Calculated properties

r2SCAN+U run on CuNiRhF6 in P4_2nm finished: E_above_hull = 100 meV per atom, ρ = 5.30 g/cm3
r2SCAN+U run on NiSc2B4O10 in P2_1/c finished: E_above_hull = 0.0 meV per atom, ρ = 4.14 g/cm3
r²SCAN run on ordered Na0.75Li0.25AgF2 in C2/m finished: E_above_hull = 26 meV per atom, energy of cohesion = 3.51 eV/atom, ρ = 5.37 g/cm3
r2SCAN+rVV10 run on ordered Cs0.4K0.6H in C2/m finished: E_above_hull = 19 meV per atom, energy of cohesion = 1.89 eV/atom, ρ = 2.48 g/cm3
r²SCAN run on Y3PtGe2 in Pnma finished: E_above_hull = 39 meV per atom, energy of cohesion = 5.39 eV/atom, ρ = 7.16 g/cm3, DFT+SOC formation energy = -1.087 eV/atom
r²SCAN run on Pb2CuNpO6 in C2/m finished: E_above_hull = 52 meV per atom, energy of cohesion = 4.95 eV/atom, ρ = 9.45 g/cm3, DFT+SOC formation energy = -1.817 eV/atom
r²SCAN run on Fr2NpO4 in I4/mmm finished: E_above_hull = 0.0 meV per atom, ρ = 8.26 g/cm3, DFT+SOC formation energy = -2.675 eV/atom
r²SCAN run on AgGa(SeO4)2 in P-3 finished: E_above_hull = 20 meV per atom, energy of cohesion = 3.67 eV/atom, ρ = 5.01 g/cm3
r2SCAN+rVV10 run on Ca11AlSb9 in Iba2 finished: E_above_hull = 2 meV per atom, energy of cohesion = 3.71 eV/atom, ρ = 4.24 g/cm3, DFT+SOC formation energy = -1.173 eV/atom
r²SCAN run on SrCaSn in P-62m finished: E_above_hull = 31 meV per atom, energy of cohesion = 3.16 eV/atom, ρ = 3.88 g/cm3, DFT+SOC formation energy = -0.778 eV/atom
r2SCAN+rVV10 run on LiCu5Br6 in P3m1 finished: E_above_hull = 57 meV per atom, energy of cohesion = 3.13 eV/atom, ρ = 5.06 g/cm3
r²SCAN run on Ti2VNiIr2Al2 in P-4m2 finished: E_above_hull = 0.0 meV per atom, energy of cohesion = 5.89 eV/atom, ρ = 9.54 g/cm3, DFT+SOC formation energy = -0.870 eV/atom
r2SCAN+U run on Ca6VO8 in I4/mmm finished: E_above_hull = 28 meV per atom, ρ = 3.36 g/cm3
r2SCAN+rVV10 run on BaMgCdAs2 in P3m1 finished: E_above_hull = 0.0 meV per atom, energy of cohesion = 3.28 eV/atom, ρ = 5.23 g/cm3
r2SCAN+U+rVV10 run on Ni3Si2O5(OH)4 in P31m finished: E_above_hull = 0.0 meV per atom, ρ = 3.63 g/cm3
r²SCAN run on Ba2MgF6 in P21/c finished: E_above_hull = 51 meV per atom, energy of cohesion = 5.25 eV/atom, ρ = 4.48 g/cm3
r2SCAN+rVV10 run on GdBi3O4Cl4 in Pmm2 finished: E_above_hull = 0.0 meV per atom, energy of cohesion = 4.38 eV/atom, ρ = 7.48 g/cm3, DFT+SOC formation energy = -1.885 eV/atom
r2SCAN+rVV10 run on CdI2 in P-3m1 finished: E_above_hull = 0.0 meV per atom, energy of cohesion = 2.12 eV/atom, ρ = 5.65 g/cm3, DFT+SOC formation energy = -0.696 eV/atom; vs lab value: CdI2 (CdI2 type, P-3m1): cohesive energy 126 kcal/mol; CdI2 (hexagonal): formation enthalpy -203.3 kJ/mol (298 K); CdI2 (α (C6), P-3m1): density 5.67 g/cm³
r2SCAN+rVV10 run on BaAs2P in C2/m finished: E_above_hull = 11 meV per atom, energy of cohesion = 3.78 eV/atom, ρ = 4.95 g/cm3
r2SCAN+U+rVV10 run on Rb2WI2Cl4 in I4/mmm finished: E_above_hull = 17 meV per atom, ρ = 4.25 g/cm3
r2SCAN+rVV10 run on black orthorhombic CsPbI3 finished: E_above_hull = 26 meV per atom, energy of cohesion = 2.82 eV/atom, ρ = 5.13 g/cm3, DFT+SOC formation energy = -1.113 eV/atom; vs lab value: formation enthalpy -538.9 kJ/mol (solution calorimetry in DMSO)
r2SCAN+rVV10 run on ordered CrSI0.5Cl0.5 in Pmm2 finished: E_above_hull = 16 meV per atom, energy of cohesion = 3.81 eV/atom, ρ = 4.02 g/cm3, DFT+SOC formation energy = -1.066 eV/atom
r²SCAN run on Fr2HgF6 in Fm-3m finished: E_above_hull = 0.0 meV per atom, ρ = 6.21 g/cm3, DFT+SOC formation energy = -1.994 eV/atom
r²SCAN run on MgAl2Si6O16 in P1 finished: E_above_hull = 70 meV per atom, energy of cohesion = 6.31 eV/atom, ρ = 2.43 g/cm3
r2SCAN+U run on TaV2O6 in P1 finished: E_above_hull = 87 meV per atom, ρ = 6.12 g/cm3, DFT+SOC formation energy = -2.705 eV/atom
r2SCAN+rVV10 run on MnSb2Se4 in C2/m finished: E_above_hull = 0.0 meV per atom, energy of cohesion = 3.31 eV/atom, ρ = 5.58 g/cm3, DFT+SOC formation energy = -0.467 eV/atom
r²SCAN run on LiPaCSe in R-3m finished: E_above_hull = 7 meV per atom, energy of cohesion = 5.66 eV/atom, ρ = 7.56 g/cm3, DFT+SOC formation energy = -1.147 eV/atom
r2SCAN+U run on BaNi3FeO8 in C2/m finished: E_above_hull = 59 meV per atom, ρ = 4.58 g/cm3
r²SCAN run on LiHoAuAl in F-43m (remark: 4f levels left out) finished: E_above_hull = 0.0 meV per atom, ρ = 9.07 g/cm3, DFT+SOC formation energy = -0.694 eV/atom
r²SCAN run on GaPaF6 in Fm-3m finished: E_above_hull = 181 meV per atom, energy of cohesion = 5.19 eV/atom, ρ = 3.34 g/cm3, DFT+SOC formation energy = -3.398 eV/atom
r2SCAN+U run on RaNi4O8 in R-3m finished: E_above_hull = 50 meV per atom, ρ = 5.35 g/cm3, DFT+SOC formation energy = -1.226 eV/atom
r2SCAN+rVV10 run on AuSeBr in Pnma finished: E_above_hull = 0.0 meV per atom, energy of cohesion = 2.85 eV/atom, ρ = 7.62 g/cm3, DFT+SOC formation energy = -0.190 eV/atom